formula	space group	system	experiment	theory	result
β-trisilicon tetranitride	-	uniaxial strain ε = -3% along [1$\bar{1}$00]	unstrained Si3N4 (P63/m): volume = 10.42 Å³/atom (diffraction)	vdW-DF-cx	V/N 10.5 Å^3/atom
3C-carborundum	-	uniaxial strain ε = -2% along [110]	unstrained SiC (F-43m): volume = 10.35 Å³/atom (diffraction)	GFN1-xTB (tight binding)	V/N 11.1 Å^3/atom
ThPd$_3$	Pm$\bar{3}$m	-	-	r2SCAN	V/N 18.5 Å^3/atom
Nb$_2$BS MAX phase	-	-	-	r2SCAN	ρ(300 K) 19.2 μΩ cm